Crystal & Space group & System & Functional & Result & lab value \\
\hline
MgPd$_{2}$Si & Fm-3m & - & a learned potential, harmonic, at constant volume, on a structure that the potential relaxed and DFT didn't & MLIP harmonic C$_{V}$(298 K) 92.8 J/(mol K) & - \\
KSnP & P6$_{3}$mc & - & PBEsol & S at 298.15 K 113.22 J/(mol K) & - \\
Th$_{2}$SnH$_{4}$ & I4/mcm & - & r2SCAN, harmonic, at constant volume & C$_{V}$(298 K) from r2SCAN harmonic phonons 105.0 J/(mol K) & - \\
LiHo(CN2)2 & C2/m & - & a learned potential, harmonic, at constant volume, on a structure that the potential relaxed and DFT didn't & MLIP harmonic C$_{V}$(298 K) 132.0 J/(mol K) & - \\
RbNa$_{2}$Zn$_{3}$As$_{3}$ & P6$_{3}$/mcm & element: Na & PBEsol, harmonic, at constant volume & harmonic lattice specific heat at 298 K computed with the PBEsol functional 216.0 J/(mol K) & - \\
WRu$_{2}$Al & Fm-3m & - & PET-OMAD-S (machine-learned potential) & softest optical mode frequency at q = 0 (negative if unstable) 157.5 cm⁻¹; isotropically averaged linear thermal expansion coefficient (TEC) at 300 K 8.258 ppm/K; mode-averaged Grüneisen parameter at T = 300 K 2.338; constant-pressure heat capacity at 300 K 94.04 J/(mol K); S at 298.15 K 124.24 J/(mol K) & - \\
cesium hexachloroselenate (Cs2SeCl6) & Fm-3m & - & self-consistent phonons (a learned potential corrected by PBEsol, on DFT's structure as the potential relaxed it when warm) & SCPH phonon stabilisation temperature with an interatomic potential corrected to PBEsol 0.0 K; static-limit frequency of the softest cell-doubling zone-boundary mode at 300 K from SCPH with a PBEsol-corrected interatomic potential 24 cm⁻¹; static frequency of the lowest zone-center optical phonon at 300 K (SCPH, PBEsol-corrected potential) 44 cm⁻¹; static frequency of the softest superlattice mode at 300 K from SCPH using an interatomic potential corrected to PBEsol 20 cm⁻¹; phonon entropy S$_{ph}$ (300 K, SCPH, PBEsol-corrected machine-learning force field) 394.2 J/(mol K); vibrational Helmholtz free energy F$_{vib}$ at T = 300 K from SCPH calculations with a PBEsol-corrected interatomic potential -55.5 meV per atom & - \\
hexagonal zinc telluride (ZnTe) & P6$_{3}$mc & - & PBEsol & S at 298.15 K 82.24 J/(mol K) & ZnTe (zincblende, F-43m): standard entropy = 77.8 J/(mol K) (298 K) \\
cubic rubidium selenide (Rb2Se) & - & - & PET-OMAD-S (machine-learned potential) & isotropically averaged linear thermal expansion coefficient (TEC) at 300 K 20.64 ppm/K; mode-averaged Grüneisen parameter at T = 300 K 0.955; constant-pressure heat capacity at 300 K 75.30 J/(mol K); S at 298.15 K 159.60 J/(mol K) & heat capacity = 74.7 J/(mol K) (powder, 298.15 K, from fit to data at 310-800 K, differential scanning calorimetry) \\
ordered InP$_{0.5}$As$_{0.5}$ & P-4m2 & - & PBEsol & softest optical mode frequency at q = 0 (negative if unstable) 55.46 cm⁻¹; isotropically averaged linear thermal expansion coefficient (TEC) at 300 K 4.632 ppm/K; mode-averaged Grüneisen parameter at T = 300 K 0.590; constant-pressure heat capacity at 300 K 46.56 J/(mol K); S at 298.15 K 71.50 J/(mol K) & - \\
Ca$_{2}$PdPt$_{2}$Be & C2/m & element: Be & a learned potential, harmonic, on a structure that the potential relaxed and DFT didn't & upper-to-lower edge frequency ratio of the lowest phonon band gap (machine-learning potential, 1 if no gap) 1.17; zero-point energy from a machine-learned potential 32.7 meV per atom; vibrational entropy at 298 K from a machine-learning potential 201.0 J/(mol K); average vibrational frequency of Be from a machine-learning potential 320 cm⁻¹; 1D u$_{rms}$ (Be, 298 K, ML potential) 0.107 angstrom & - \\
CdSc$_{2}$S$_{4}$ & Fd-3m & temperature: 300 & PET-OMAD, anharmonic (SCPH), at 300 K, on a structure that the potential relaxed and DFT didn't & V(300 K) from SCPH with an ML potential 21.89 Å³/atom; SCPH vibrational entropy S$_{vib}$ at 300 K (MLIP) 203.0 J/(mol K) & - \\
Li$_{3}$TmZn$_{5}$ & P-3m1 & - & r2SCAN, quasi-harmonic to first order, at constant pressure, with the electrons' part, if any & r2SCAN-calculated heat capacity Cp at 300 K 216.0 J/(mol K) & - \\
ordered Hf$_{0.5}$Ti$_{0.5}$Ru & P4/mmm & - & PBEsol, harmonic & ω$_{upper}$/ω$_{lower}$ for the first phonon band gap (PBEsol, 1 if none) 1; ZPE (PBEsol) 34.2 meV per atom; S$_{vib}$ (298 K, PBEsol) 60.2 J/(mol K) & - \\
Ti$_{2}$O$_{3}$(CNO)$_{2}$ & P-1 & - & PBEsol, harmonic & ω$_{upper}$/ω$_{lower}$ for the first phonon band gap (PBEsol, 1 if none) 1.35; ZPE (PBEsol) 89.8 meV per atom; S$_{vib}$ (298 K, PBEsol) 220 J/(mol K) & - \\
LaB$_{2}$C$_{2}$ & P4/mbm & - & r2SCAN, quasi-harmonic to first order, at constant pressure & r2SCAN-calculated heat capacity Cp at 300 K 73.5 J/(mol K) & - \\
InSn7 & P-43m & - & r2SCAN, quasi-harmonic to first order, at constant pressure, with the electrons' part, if any & r2SCAN-calculated heat capacity Cp at 300 K 196.0 J/(mol K) & - \\
K2TaSbO6 & Imma & element: Sb & r2SCAN, harmonic & upper-to-lower edge frequency ratio of the lowest phonon band gap (r2SCAN, 1 if no gap) 1.09; zero-point energy (ZPE) calculated with r2SCAN 62.8 meV per atom; vibrational entropy S$_{vib}$ at 298 K (r2SCAN) 214 J/(mol K); antimony phonon band centre ω$_{av}$ (r2SCAN) 243 cm⁻¹; mean force constant of Sb (r2SCAN) 559 N/m; RMS displacement of Sb along one axis at 0 K (r2SCAN) 0.0278 angstrom & - \\
Sc2MgIn & Fm-3m & - & PBEsol, quasi-harmonic to first order, at constant pressure, with the electrons' part, if any & C$_{p}$ at 300 K (PBEsol) 98.0 J/(mol K) & - \\
Sr$_{2}$NiSiO$_{5}$ & P4/mmm & - & r2SCAN, quasi-harmonic to first order, at constant pressure, with the electrons' part, if any & r2SCAN-calculated heat capacity Cp at 300 K 179.1 J/(mol K) & - \\
cubic strontium chloride (SrCl2) & - & - & PBEsol & isotropically averaged linear thermal expansion coefficient (TEC) at 300 K 22.70 ppm/K; mode-averaged Grüneisen parameter at T = 300 K 1.802; constant-pressure heat capacity at 300 K 74.67 J/(mol K); S at 298.15 K 113.73 J/(mol K) & linear thermal expansion coefficient = 29 10⁻⁶/K (approximate, from initial measurements), heat capacity = 75.6 J/(mol K) (298.15 K, evaluated compilation), standard entropy = 117 J/(mol K) (298 K) \\
RhTe & P63/mmc & - & PET-OMAD-S (machine-learned potential) & softest optical mode frequency at q = 0 (negative if unstable) 83.34 cm⁻¹; isotropically averaged linear thermal expansion coefficient (TEC) at 300 K 12.63 ppm/K; in-plane (⊥ c) coefficient of linear thermal expansion at 300 K 14.56 ppm/K; linear expansion coefficient α$_{∥c}$ at 300 K 8.771 ppm/K; mode-averaged Grüneisen parameter at T = 300 K 2.500; constant-pressure heat capacity at 300 K 49.70 J/(mol K) & - \\
CaPb & P4/mmm & - & PET-OMAD-S (machine-learned potential) & isotropically averaged linear thermal expansion coefficient (TEC) at 300 K 15.80 ppm/K; mode-averaged Grüneisen parameter at T = 300 K 1.033; constant-pressure heat capacity at 300 K 49.44 J/(mol K); S at 298.15 K 93.46 J/(mol K) & standard entropy = 80.8 J/(mol K) (298 K) \\
ordered ZnTe$_{0.25}$Se$_{0.75}$ & P-43m & - & PBEsol & isotropically averaged linear thermal expansion coefficient (TEC) at 300 K 7.676 ppm/K; mode-averaged Grüneisen parameter at T = 300 K 0.842; constant-pressure heat capacity at 300 K 47.82 J/(mol K); S at 298.15 K 75.10 J/(mol K); birefringence Δn (n$_{e}$ − n$_{o}$) 0.000 & - \\
Cs2AcIO6 & Fm-3m & temperature: 300 & PET-MAD, anharmonic (SCPH), at 300 K, on a structure that the potential relaxed and DFT didn't & V(300 K) from SCPH with an ML potential 17.29 Å³/atom; SCPH vibrational entropy S$_{vib}$ at 300 K (MLIP) 252 J/(mol K) & - \\
RbCu$_{2}$Si & R-3m & - & PBEsol, harmonic, at constant volume & harmonic lattice specific heat at 298 K computed with the PBEsol functional 93.2 J/(mol K) & - \\
KHgAs & P6$_{3}$/mmc & - & PBEsol & softest optical mode frequency at q = 0 (negative if unstable) 30.33 cm⁻¹; isotropically averaged linear thermal expansion coefficient (TEC) at 300 K 25.06 ppm/K; mode-averaged Grüneisen parameter at T = 300 K 1.270; constant-pressure heat capacity at 300 K 75.15 J/(mol K); S at 298.15 K 143.73 J/(mol K) & - \\
ZnCoFe$_{4}$O$_{8}$ & F-43m & element: Fe & PET-OMat, harmonic, on a structure that the potential relaxed and DFT didn't & upper-to-lower edge frequency ratio of the lowest phonon band gap (machine-learning potential, 1 if no gap) 1; zero-point energy from a machine-learned potential 63.3 meV per atom; vibrational entropy at 298 K from a machine-learning potential 260 J/(mol K); average vibrational frequency of Fe from a machine-learning potential 246 cm⁻¹; mean force constant ⟨F⟩ of iron calculated with a machine-learning interatomic potential 241 N/m; 1D u$_{rms}$ (Fe, 0 K, ML potential) 0.0392 angstrom & - \\
ReAlGe & I4mm & element: Ge & r2SCAN, harmonic, at constant volume & C$_{V}$(298 K) from r2SCAN harmonic phonons 66.9 J/(mol K) & - \\
V$_{2}$Be$_{3}$Si & Cmcm & - & PBEsol, harmonic & ω$_{upper}$/ω$_{lower}$ for the first phonon band gap (PBEsol, 1 if none) 1.12; ZPE (PBEsol) 77.0 meV per atom; S$_{vib}$ (298 K, PBEsol) 82.2 J/(mol K); harmonic lattice specific heat at 298 K computed with the PBEsol functional 107.4 J/(mol K) & - \\
NiAsSe & P213 & - & PET-OMAD-S (machine-learned potential) & softest optical mode frequency at q = 0 (negative if unstable) 96.59 cm⁻¹; isotropically averaged linear thermal expansion coefficient (TEC) at 300 K 12.27 ppm/K; mode-averaged Grüneisen parameter at T = 300 K 1.710; constant-pressure heat capacity at 300 K 71.49 J/(mol K); S at 298.15 K 93.81 J/(mol K) & - \\
SrInGaTe4 & I-4 & element: Sr & PET-MAD, harmonic (on a structure that the potential relaxed and DFT didn't) & upper-to-lower edge frequency ratio of the lowest phonon band gap (machine-learning potential, 1 if no gap) 1.07; zero-point energy from a machine-learned potential 19.5 meV per atom; vibrational entropy at 298 K from a machine-learning potential 325.5 J/(mol K); MLIP harmonic C$_{V}$(298 K) 170.1 J/(mol K); average vibrational frequency of Sr from a machine-learning potential 81 cm⁻¹; 1D u$_{rms}$ (Sr, 298 K, ML potential) 0.147 angstrom & - \\